LiIrTe2 (P-3m1) was studied in MS2, where its volume equals 21.3 Å³ per atom.
When K3Lu(PO4)2 (P-3) is measured, the volume is 14.68 Å³/atom (diffraction). Within DFT-r2SCAN, trigonal K₃Lu(PO₄)₂ (P-3, trigonal) is found to have a volume of 14.7 Å³ per atom.